{"compound": "marcasite iron ditelluride", "space_group": "Pnnm, #58", "system": "temperature: 300", "method": "r2SCAN", "lattice thermal conductivity along c at 300 K by the Boltzmann equation in r2SCAN [W/(m K)]": 18.34, "experimental value": "thermal conductivity = 3.36 W/(m K) (polycrystal, 300 K, measured total)"}
{"compound": "CsLaI4", "space_group": "Cmc21", "method": "r²SCAN+rVV10", "electrons per atom (filled shells, Cs 5p)": 6.0, "band centre from the valence band top (filled shells, Cs 5p) [eV]": -7.18, "electrons per atom (filled shells, La 5d)": 1.8, "electrons per atom (filled shells, La 4f)": 0.2, "band centre from the valence band top (filled shells, La 4f) [eV]": -0.80, "electrons per atom (filled shells, I 5p)": 5.4}
{"compound": "monoclinic AgMnS2", "space_group": "Cm, #8", "method": "r2SCAN", "plasma frequency [eV]": 2.10, "rms Fermi velocity [×10⁵ m/s]": 3.57, "resistivity times mean free path [×10⁻¹⁶ Ω m²]": 42.3, "lowest plasma frequency [eV]": 1.50, "highest plasma frequency [eV]": 2.55, "resistivity times mean free path along best axis [×10⁻¹⁶ Ω m²]": 30.1}
{"compound": "monoclinic KEuSiS4", "space_group": "P2_1, #4", "method": "r2SCAN", "formation energy [eV/atom]": -1.48}
{"compound": "cubic rhodium silicide (110)/tetragonal AlInP2 (112) [zincblende (110)]", "method": "r²SCAN+rVV10", "shortest distance across [Å]": 2.21, "interface dipole [eV]": 0.45}
{"compound": "orthorhombic Ca2VO4Cl", "space_group": "Pbcm, #57", "method": "r2SCAN", "formation energy [eV/atom]": -3.08}
{"compound": "tetragonal MgGa2Sn", "space_group": "P4/mmm, #123", "method": "r2SCAN", "resistivity times mean free path along worst axis [×10⁻¹⁶ Ω m²]": 7.45}
{"compound": "Sc5SiS5", "space_group": "C2/m", "system": "(001) surface, ending in ScS over Sc and, on the other side, ending in S over ScS", "method": "r2SCAN", "mean surface energy [J/m²]": 0.97, "mean tensile surface stress averaged over directions [N/m]": 0.2}
{"compound": "hexagonal Sc3PdAl3Ge2", "space_group": "P-62m, #189", "method": "r2SCAN", "interband ε2 (3 eV)": 14, "interband ε2 (5 eV)": 10}
{"compound": "monoclinic AgIn(HPO4)2", "space_group": "P2_1/c, #14", "method": "r²SCAN + spin-orbit coupling", "valence spin splitting [meV]": 0.00, "valence spin splitting coefficient α [eV Å]": 0.00, "conduction spin splitting [meV]": 0.00, "conduction spin splitting coefficient α [eV Å]": 0.00}
{"compound": "beta-YF3-type samarium fluoride", "system": "holes", "method": "r²SCAN + spin-orbit coupling", "remark": "The holes are so heavy that they may hop rather than move in bands, which the calculation assumes", "Seebeck coefficient at 600 K (doping 1e+18 per cm³) [μV/K]": 896, "Seebeck coefficient at 600 K (doping 1e+19 per cm³) [μV/K]": 698, "Seebeck coefficient at 600 K (doping 1e+20 per cm³) [μV/K]": 499, "Seebeck coefficient at 600 K (doping 1e+21 per cm³) [μV/K]": 301}
{"compound": "RhPd5Pt4", "space_group": "C2/m", "method": "r2SCAN", "bulk modulus [GPa]": 215}
{"compound": "orthorhombic C4H7GaO8", "space_group": "Ibam, #72", "method": "r²SCAN+rVV10 shifted to the HSE06 gap", "refractive index at long wavelengths": 1.58, "electronic permittivity": 2.48, "refractive index at 589 nm": 1.59, "birefringence at long wavelengths": 0.065, "birefringence at 589 nm": 0.068, "Abbe number": 65}
{"compound": "AgMg (110)/Sc-terminated scandium diboride (11−21)", "method": "r²SCAN+rVV10", "work of separation [J/m²]": 1.59, "work of adhesion (at most twice the metal's surface energy) [J/m²]": 1.59, "contact angle [degrees]": 63, "spacing [Å]": 1.97}
{"compound": "CsAsS2", "space_group": "Cm", "method": "HSE06", "computed smallest direct gap [eV]": 2.105}
{"compound": "hexagonal MoRu3", "space_group": "P6_3/mmc, #194", "method": "r2SCAN", "colour CIELAB (L*)": 84, "colour CIELAB (a*)": 1, "colour CIELAB (b*)": -3, "colour CIELAB (C*)": 3}